First-principles data

Task: estimate the r2SCAN+rVV10 result for La3In5S12 (Ia-3d).
Answer: shear modulus 25.1 GPa, E-modulus 67.4 GPa, ν 0.34, ρ 4.58 g/cm3, bulk modulus 70.6 GPa and Ranganathan–Ostoja-Starzewski anisotropy index 0.18

Task: estimate the r2SCAN+rVV10 result for C7H8N2O2 (P-1).
Answer: shear modulus 5.6 GPa, E-modulus 14.6 GPa, ν 0.30, ρ 1.46 g/cm3, bulk modulus 11.1 GPa and Ranganathan–Ostoja-Starzewski anisotropy index 8.1

Task: estimate the DFT-r2SCAN result for rutile titanium(IV) oxide (P42/mnm).
Answer: shear modulus 120 GPa, E-modulus 307 GPa, ν 0.28, ρ 4.25 g/cm3, bulk modulus 230 GPa and Ranganathan–Ostoja-Starzewski anisotropy index 1.7
As measured, it has a shear modulus of 115 GPa (rutile), a Young's modulus of 290 GPa (rutile), a Poisson's ratio of 0.28 (296 K, purity 99.6%, sample density 4.01 g/cm3), a density of 4260 kg/m³, or 4.26 g/cm³ (rutile, 298 K) and a bulk modulus of 215 GPa (rutile).

Task: estimate the r2SCAN+rVV10 result for LiAlAs2O7 (C2).
Answer: shear modulus 52 GPa and E-modulus 137 GPa

Task: estimate the DFT-r2SCAN result for Ba2MgRhO6 (Fm-3m).
Answer: shear modulus 78.3 GPa, E-modulus 196 GPa, ν 0.25, ρ 6.31 g/cm3, bulk modulus 130 GPa and Ranganathan–Ostoja-Starzewski anisotropy index 0.11

Q: What does r2SCAN+rVV10 give for CsAu3Se2 (P-3m1)?
A: The shear modulus is 8.0 GPa, the E-modulus is 21.1 GPa, the ν is 0.32, the ρ is 8.33 g/cm3, the bulk modulus is 18.4 GPa and the Ranganathan–Ostoja-Starzewski anisotropy index is 3.5.

Task: estimate the DFT-r2SCAN result for Mg2CrTaN4 (P2/m).
Answer: shear modulus 165 GPa, E-modulus 393 GPa, ν 0.19, ρ 7.03 g/cm3, bulk modulus 213 GPa and Ranganathan–Ostoja-Starzewski anisotropy index 0.13

Task: estimate the DFT-r2SCAN result for Y3Pt2Ge4 (C2/m).
Answer: shear modulus 51.6 GPa, E-modulus 133 GPa, ν 0.29, ρ 8.43 g/cm3, bulk modulus 97.4 GPa and Ranganathan–Ostoja-Starzewski anisotropy index 0.41

Task: estimate the DFT-r2SCAN result for dibarium magnesium disilicate (Ba2MgSi2O7) (C2/c).
Answer: shear modulus 36.9 GPa, E-modulus 96.3 GPa, ν 0.30, ρ 4.33 g/cm3, bulk modulus 80.8 GPa and Ranganathan–Ostoja-Starzewski anisotropy index 0.53
Experimentally, it has a bulk modulus of 85 GPa (high-pressure synchrotron X-ray diffraction). Experimentally, Ba2MgSi2O7 (phase not stated) has a density of 4.26 g/cm³ (Eu-doped).

Q: What does DFT-r2SCAN give for TaNbRu (P3m1)?
A: The shear modulus is 108 GPa, the E-modulus is 282 GPa, the ν is 0.31, the ρ is 12.7 g/cm3, the bulk modulus is 241 GPa and the Ranganathan–Ostoja-Starzewski anisotropy index is 0.49.

Q: What does DFT-r2SCAN give for Sc5Te (P4/mmm)?
A: The shear modulus is 43 GPa.

Task: estimate the r2SCAN+rVV10 result for InSiSe3 (C2/m).
Answer: shear modulus 10.3 GPa, E-modulus 27.4 GPa, ν 0.32, ρ 4.98 g/cm3, bulk modulus 19.8 GPa and Ranganathan–Ostoja-Starzewski anisotropy index 21

Q: What does DFT-r2SCAN give for ScB9N (R-3m)?
A: The shear modulus is 170 GPa, the E-modulus is 410 GPa, the ν is 0.21, the ρ is 2.99 g/cm3, the bulk modulus is 233 GPa and the Ranganathan–Ostoja-Starzewski anisotropy index is 0.33.

Task: estimate the DFT-r2SCAN result for La3Pd3Au2 (P-62m).
Answer: shear modulus 28.8 GPa, E-modulus 77.8 GPa, ν 0.35, ρ 9.94 g/cm3, bulk modulus 87.9 GPa and Ranganathan–Ostoja-Starzewski anisotropy index 0.10

Q: What does r2SCAN+rVV10 give for C18H12CuN6S4 (P-1)?
A: The shear modulus is 5.4 GPa, the E-modulus is 14.5 GPa, the ν is 0.34, the ρ is 1.66 g/cm3, the bulk modulus is 14.5 GPa and the Ranganathan–Ostoja-Starzewski anisotropy index is 3.3.

Task: estimate the DFT-r2SCAN result for Ti5Si2Te (I4/mcm).
Answer: shear modulus 96.6 GPa, E-modulus 236 GPa, ν 0.22, ρ 5.39 g/cm3, bulk modulus 140 GPa and Ranganathan–Ostoja-Starzewski anisotropy index 0.08